Computed values

| Crystal | Space group | Method | Cell volume per atom [A^3/atom] | measured |
|---|---|---|---|---|
| L12 Pt3Ga | - | PET-MAD-S 1.6 (machine-learned potential) | 15 | Pt3Ga (P4/mbm): volume = 14.76 Å³/atom (diffraction) |
| SrPb3V2O8 | Amm2 | DFT (r2SCAN) | 13 | - |